otavite (CdCO3) (space group R-3c); BEEF-vdW; c33: 90.3 GPa; c44: 29.1 GPa; c66: 40.7 GPa
RbCs2Cu3P2 (space group R-3m); GGA-PBEsol; c33: 48.97 GPa; c44: 7.71 GPa; maximum zone-centre vibrational frequency of the computational cell: 361.2 cm⁻¹; Poisson's ratio (Voigt–Reuss–Hill average): 0.382; longitudinal wave velocity of the polycrystalline aggregate: 2.650 km s⁻¹; speed of sound (shear waves, polycrystal): 1.160 km s⁻¹
tetragonal CsPb2Br5; revTPSS; c33: 12.2 GPa; c44: 7.1 GPa; c66: 15.4 GPa
Li2NbVS4 (space group P-6m2); r²SCAN; c33: 142.4 GPa; c44: 50.66 GPa; Poisson's ratio (Voigt–Reuss–Hill average): 0.208; longitudinal wave velocity of the polycrystalline aggregate: 6.569 km s⁻¹; speed of sound (shear waves, polycrystal): 3.987 km s⁻¹; Debye characteristic temperature from elastic data: 528.6 K
PbTe (space group P63/mmc); r²SCAN; c33: 75.98 GPa; c44: 35.55 GPa; Poisson's ratio (Voigt–Reuss–Hill average): 0.277; longitudinal wave velocity of the polycrystalline aggregate: 2.995 km s⁻¹; speed of sound (shear waves, polycrystal): 1.663 km s⁻¹; Debye characteristic temperature from elastic data: 167.9 K; vs measured: PbTe (Fm-3m): Poisson's ratio = 0.28 (300 K, ultrasonic pulse-echo); PbTe (NaCl type, Fm-3m): longitudinal speed of sound = 2900 m/s, transverse speed of sound = 1600 m/s; PbTe (rocksalt, Fm-3m): Debye temperature = 168 K (single crystal, calorimetric, thermal relaxation calorimetry)
BiCuOSe (space group P4/nmm); r2SCAN0; c33: 117 GPa; c44: 30.9 GPa; c66: 51.4 GPa
Cu3Se2 (space group R32); HSEsol; c33: 105.7 GPa; c44: 24.56 GPa; Poisson's ratio (Voigt–Reuss–Hill average): 0.354; longitudinal wave velocity of the polycrystalline aggregate: 4.032 km s⁻¹; speed of sound (shear waves, polycrystal): 1.917 km s⁻¹; Debye characteristic temperature from elastic data: 252.8 K
TaTi5Pt2 (space group P-4m2); HSE06; c33: 329.1 GPa; c44: 70.63 GPa; Poisson's ratio (Voigt–Reuss–Hill average): 0.313; longitudinal wave velocity of the polycrystalline aggregate: 5.291 km s⁻¹; speed of sound (shear waves, polycrystal): 2.761 km s⁻¹; Debye characteristic temperature from elastic data: 365.3 K
YOs2GeAs (space group I4mm); HSE03; c33: 277.9 GPa; c44: 77.35 GPa; Poisson's ratio (Voigt–Reuss–Hill average): 0.275; longitudinal wave velocity of the polycrystalline aggregate: 5.013 km s⁻¹; speed of sound (shear waves, polycrystal): 2.794 km s⁻¹; Debye characteristic temperature from elastic data: 356.4 K
ordered Mg0.5Cd0.5RhN (space group P4/mmm); HSE06; c33: 681.1 GPa; c44: 38.52 GPa; Poisson's ratio (Voigt–Reuss–Hill average): 0.333; longitudinal wave velocity of the polycrystalline aggregate: 5.344 km s⁻¹; speed of sound (shear waves, polycrystal): 2.676 km s⁻¹; Debye characteristic temperature from elastic data: 374.4 K
lanthanum hexaboride (space group Pm-3m); PBE+D3; c33: 492 GPa; c44: 94.7 GPa; c66: 94.7 GPa; vs measured: C44 = 90.1 GPa (single crystal, 300 K, sound velocity)
ordered SnS0.25Se1.75 (space group P3m1); rVV10; c33: 32.66 GPa; c44: 9.10 GPa; Poisson's ratio (Voigt–Reuss–Hill average): 0.290
cubic Hf3N4 (space group I-43d); GGA-PBEsol; c33: 460 GPa; c44: 142 GPa; c66: 142 GPa
ordered AlP0.75As0.25 (space group R-3m); r²SCAN; c33: 183.3 GPa; c44: 63.67 GPa; Poisson's ratio (Voigt–Reuss–Hill average): 0.245; longitudinal wave velocity of the polycrystalline aggregate: 7.386 km s⁻¹; speed of sound (shear waves, polycrystal): 4.292 km s⁻¹; Debye characteristic temperature from elastic data: 555.7 K
CaY2Te3 (space group P-3m1); GGA-PBEsol; c33: 77.76 GPa; c44: 46.27 GPa; Poisson's ratio (Voigt–Reuss–Hill average): 0.312; longitudinal wave velocity of the polycrystalline aggregate: 3.924 km s⁻¹; speed of sound (shear waves, polycrystal): 2.050 km s⁻¹; Debye characteristic temperature from elastic data: 222.4 K
ScHf2B6 (space group P6/mmm); GGA-PBEsol; c33: 458.2 GPa; c44: 256.4 GPa; Poisson's ratio (Voigt–Reuss–Hill average): 0.123; longitudinal wave velocity of the polycrystalline aggregate: 8.058 km s⁻¹; speed of sound (shear waves, polycrystal): 5.284 km s⁻¹; Debye characteristic temperature from elastic data: 806.9 K
LiCaAlF6 (space group P-31c); r2SCAN+D3; c33: 114 GPa; c44: 55.5 GPa; c66: 40.1 GPa
SnSi3CGe3 (space group P3m1); GFN1-xTB (tight binding); c33: 138.3 GPa; c44: 27.57 GPa; Poisson's ratio (Voigt–Reuss–Hill average): 0.328; Vickers hardness HV from an empirical formula: 4.961 GPa; longitudinal wave velocity of the polycrystalline aggregate: 5.448 km s⁻¹; speed of sound (shear waves, polycrystal): 2.756 km s⁻¹
SrSWO6 (space group P3); HSE06; c33: 52.92 GPa; c44: 26.68 GPa; Poisson's ratio (Voigt–Reuss–Hill average): 0.330; longitudinal wave velocity of the polycrystalline aggregate: 3.820 km s⁻¹; speed of sound (shear waves, polycrystal): 1.925 km s⁻¹; Debye characteristic temperature from elastic data: 262.3 K
ordered WSe1.5Te0.5 (space group P-6m2); r2SCAN+D3(BJ); c33: 52.02 GPa; c44: 17.68 GPa; Poisson's ratio (Voigt–Reuss–Hill average): 0.199
Sr2IrGe (space group R3m); LDA; c33: 36.64 GPa; c44: 2.43 GPa; Poisson's ratio (Voigt–Reuss–Hill average): 0.387
Gd3Ga5O12 (space group Ia-3d); vdW-DF2; c33: 228 GPa; c44: 75.9 GPa; c66: 75.9 GPa; vs measured: C44 = 90.4 GPa (garnet, single crystal, 293 K)
face-centered cubic iridium; r2SCAN+rVV10; c33: 655 GPa; c44: 288 GPa; c66: 288 GPa; vs measured: C44 = 256 GPa (single crystal, 300 K)
Sc2Cu3Ga (space group R-3m); GGA-PBEsol; c33: 200.8 GPa; c44: 49.67 GPa; Poisson's ratio (Voigt–Reuss–Hill average): 0.286; longitudinal wave velocity of the polycrystalline aggregate: 5.459 km s⁻¹; speed of sound (shear waves, polycrystal): 2.987 km s⁻¹; Debye characteristic temperature from elastic data: 402.4 K